Crystal, Symmetry, Case, Method, Result, experimental value
ZnSnF₆, P3̄1c, -, r2SCAN, volume 12.9 Å³ per atom, ZnSnF6 (R-3): volume 13.55 Å³/atom (diffraction)
LuCo₂BGe, I4mm, on the lattice of LaCo2BGe, r2SCAN-L, electronic DOS in a window of about ±0.2 eV centered on the Fermi energy 0.547 states/eV per atom, -
MgSb, Pbca, -, r2SCAN+rVV10, volume 26.8 Å³ per atom, -
Na₂(HF₂)F₂, P2/m, -, r2SCAN, energy above the hull (EAH) 41 meV per atom; cohesive energy of the solid 3.32 eV atom⁻¹; density 2.25 g/cm^3, -
La₂ZnTi₂O₈, P4̄m2, at 300 K, r2SCAN, 100 × F_cubic/F_harmonic at classical thermal displacements 15; percentage share of four-phonon interactions in the scattering of heat-conducting phonons 7; percentage of lattice thermal conductivity from wave-like tunnelling 8, -
PtIn6Ga2O8, Fm-3m, electrons, HSE06 + spin-orbit coupling, Seebeck coefficient at 600 K and a carrier concentration of 1e+18 cm⁻³ -354 μV/K; Seebeck coefficient at 600 K and a carrier concentration of 1e+19 cm⁻³ -172 μV/K; Seebeck coefficient at 600 K and a carrier concentration of 1e+20 cm⁻³ -54 μV/K, -
GdFeGeO₅, Pbam, -, r2SCAN+U, enthalpy of formation -2.50 eV atom⁻¹, -
Zr₄InSnN₂, P6̄m2, -, rVV10, volume 17.8 Å³ per atom, -
Pb₄GeTeS₄, R3m, -, HSE06, computed energy band gap 0.88 eV, -
ZnCoTe₃O₈, C2, -, r2SCAN+U, mh* along b 4.9 m_0; mh* (∥ a) 9.1 m_0, -
Ba₃MgTe₂S₃, P6₃/m, -, r2SCAN+rVV10, shear modulus G 16 GPa; Young's modulus 41 GPa, -
microcline (KAlSi₃O₈), -, -, HSE06, computed energy band gap 6.87 eV, -